At the HSE06+D3(BJ) level, trigonal V₂W₂S₅Te₃ (P3m1, #156) (fixed W₂Mo₂S₅Te₃ cell) shows a computed E$_{gap}$ of 0.00 eV.
According to r2SCAN, monoclinic ordered Ta$_{0.5}$Nb$_{0.5}$Co (P2$_{1}$/m) has an absolute local spin moment on Co including SOC of 0.89 Bohr magnetons.
According to rigid-ion Morse (force field), cubic SnSr$_{6}$O$_{8}$ (Fm$\bar{3}$m) has an average volume per atom of 17.6 Å³/atom.
In experiments on SrZnO2 (Pnma), the band gap is 3.95 eV (nanostructure, optical absorption edge). At the r2SCAN level, orthorhombic SrZnO$_{2}$ (strontium zincate) (Pnma) shows a computed direct band gap of 2.77 eV.
According to r2SCAN, Mg4Ni5Sb4 (R3m) has a stiffness matrix element C$_{11}$ of 170 GPa, a stiffness matrix element C$_{12}$ of 73.0 GPa, a stiffness matrix element C$_{13}$ of 57.6 GPa, a stiffness matrix element C$_{33}$ of 180 GPa, a stiffness matrix element C$_{44}$ of 48.9 GPa and a stiffness matrix element C$_{14}$ of 10.2 GPa.
According to r²SCAN+rVV10, PbTiO$_{3}$ (110) (Pm$\bar{3}$m) on La$_{2}$O$_{3}$ (110) (Ia$\bar{3}$) has a separation work of 1.83 J m⁻², a smallest cross-interface atomic separation of 1.98 Å and an interface dipole potential step ΔV of 2.27 eV.
According to r2SCAN, tetragonal AlZn$_{2}$Fe (I4/mmm) has a wavelength at the reflectance minimum of 670 nm and a reflectance R(λ$_{dip}$) of 52 %.
At the r2SCAN level, orthorhombic InAgSbS$_{4}$ (Imma) shows a B$_{0}$ of 67 GPa.
At the r2SCAN level, tetragonal GaAuLa$_{2}$ (P4/mmm) shows an electron occupation of the 4s subshell per gallium atom of 1.2, a mean energy of the filled gallium 4s states measured from the Fermi level of -5.89 eV, an electron occupation of the 4p subshell per gallium atom of 2.0 and a mean energy of the filled gallium 4p states measured from the Fermi level of -1.38 eV.
At the r2SCAN level, orthorhombic Sn$_{2}$Th (Cmcm) shows a N(E$_{F}$) of 0.35 per eV per atom.
According to r2SCAN, the monoclinic ordered In$_{0.75}$Al$_{0.25}$N(010) surface (Cm) (In$_{3}$AlN$_{4}$-terminated, with In$_{3}$AlN$_{4}$ beneath, from the bulk band edges) has a conduction band minimum below the vacuum level of 4.66 eV.
At the r²SCAN+rVV10 level, hexagonal PtCa$_{6}$As$_{2}$ (P$\bar{6}$2m) shows an average atomic basin volume of calcium from Bader analysis of 15.8 Å^3, an average atomic basin volume of platinum from Bader analysis of 54.0 Å^3 and an average atomic basin volume of arsenic from Bader analysis of 43.9 Å^3.
According to r²SCAN+rVV10, monoclinic VAuBaTe$_{3}$ (P2$_{1}$/m) has a N(E$_{F}$) of 0.36 per eV per atom.
At the LDA level, orthorhombic Fe$_{2}$TiSi$_{3}$ (Cmmm) shows a Θ$_{D}$ (elastic) of 581.9 K.
According to r2SCAN, monoclinic NbLa$_{5}$N$_{6}$ (C2/m) has an electron occupation of the 2p subshell per nitrogen atom of 4.0 and a mean energy of the filled nitrogen 2p states measured from the Fermi level of -3.11 eV.
At the PET-OMat-S (machine-learned potential) level, hexagonal Ni$_{3}$Ge (P6$_{3}$/mmc) ([1$\bar{1}$00] axis strained uniaxially by +1.2%) shows a lowest optical phonon frequency at Γ (imaginary shown as negative) of 35.27 cm^-1.
According to r2SCAN, tetragonal AuUSb$_{2}$ (P4/nmm) has an average atomic basin volume of uranium from Bader analysis of 22.3 Å^3, an average atomic basin volume of gold from Bader analysis of 21.9 Å^3 and an average atomic basin volume of antimony from Bader analysis of 27.4 Å^3.
At the r2SCAN level, Ca8Au3As2 (Cmmm) shows a density of states at the Fermi energy including spin-orbit interaction of 0.46 per eV per atom.
At the r2SCAN level, monoclinic AuLaS$_{2}$ (C2/m) (remark: without LO-TO splitting) shows a top zone-centre optical mode of 377 cm^-1.
According to r2SCAN, a Ti$_{3}$Ga/GaN (0001) Schottky junction has an energy per unit interface area of -2.95 J m⁻².
At the r²SCAN with the coupling to phonons level, trigonal Ti$_{6}$CO$_{2}$ (P$\bar{3}$1m) shows a r2SCAN electronic specific heat coefficient γ, including any spin-orbit correction of 34.73 mJ/(mol K²).
At the r²SCAN+rVV10 level, amorphous Si91Ba9 oxide (remark: a learned potential made the glass) shows a harmonic lattice specific heat C$_{V}$ at 500 K of 0.839 J/g·K and a harmonic lattice specific heat C$_{V}$ at 600 K of 0.893 J/g·K.
In the lab, unstrained AgGaS2 (I-42d) shows a band gap of 2.73 eV (direct). According to GLLB-SC, chalcopyrite silver gallium disulfide (-0.8% isotropic strain within the (110) plane) has a computed lowest direct bandgap of 2.343 eV.
According to r2SCAN, tetragonal Pt$_{7}$MgCa$_{2}$P$_{3}$ (I$\bar{4}$m2) has a stiffness matrix element C$_{11}$ of 238 GPa, a stiffness matrix element C$_{12}$ of 118 GPa, a stiffness matrix element C$_{13}$ of 124 GPa, a stiffness matrix element C$_{33}$ of 241 GPa, a stiffness matrix element C$_{44}$ of 54.6 GPa and a stiffness matrix element C$_{66}$ of 62.5 GPa.
At the r²SCAN+SOC level, Pd4Se (P-421c) (-1% biaxial strain in the (001) plane) shows an average volume per atom of 15.7 Å³/atom.
At the r2SCAN level, Ca2Rh12Sn7 (P-6) shows an average vacancy-set energy of 0.73 eV.
According to r2SCAN, tetragonal Al$_{4}$Au$_{3}$MgY$_{2}$ (P$\bar{4}$m2) has an electron occupation of the 4d subshell per yttrium atom of 2.1, a mean energy of the filled yttrium 4d states measured from the Fermi level of -2.10 eV, an electron occupation of the 5d subshell per gold atom of 9.6, a mean energy of the filled gold 5d states measured from the Fermi level of -5.60 eV, an electron occupation of the 3p subshell per aluminum atom of 2.6 and a mean energy of the filled aluminum 3p states measured from the Fermi level of -2.97 eV.
According to r²SCAN+rVV10 with HSE06 band edges, the SrZrO$_{3}$ (100) (Pm$\bar{3}$m)/TeO$_{2}$ (101) (P4$_{1}$2$_{1}$2) heterojunction has a VBO (SrZrO$_{3}$ − TeO$_{2}$) of 0.05 eV and a CBO (SrZrO$_{3}$ − TeO$_{2}$) of 0.78 eV.
At the HSE06+SOC level, electrons in the conduction band of tetragonal InCu$_{2}$BSe$_{4}$ (I$\bar{4}$) shows a maximum PF/τ at 300 K with a Seebeck coefficient of at least 100 μV/K in magnitude of 1.5 ×10¹⁰ W/(m K² s), a maximum PF/τ at 600 K with a Seebeck coefficient of at least 100 μV/K in magnitude of 4.1 ×10¹⁰ W/(m K² s) and a maximum PF/τ at 900 K with a Seebeck coefficient of at least 100 μV/K in magnitude of 11 ×10¹⁰ W/(m K² s).
At the SCAN+rVV10 level, orthorhombic Al$_{3}$RhIr$_{2}$ (Cmmm) (+2% isotropic strain within the (001) plane) shows a computed E$_{gap}$ of 0.00 eV.
According to HSE06, Nb replacing Ta in tetragonal ZnNiRhTa (I$\bar{4}$m2) (1 out of 8) (remark: doubtful: the average over energy may be far from the value at the Fermi level itself, and can even change the other way) has an electronic DOS in a window of about ±0.4 eV centered on the Fermi energy of 0.302 states/eV per atom.
At the r²SCAN+rVV10 level, Cu$_{2}$ZnSnSe$_{4}$ (100) (I$\bar{4}$) on BaTiO$_{3}$ (100) (Amm2) shows a separation work of 0.36 J m⁻², a smallest cross-interface atomic separation of 2.81 Å and an interface dipole potential step ΔV of -0.85 eV.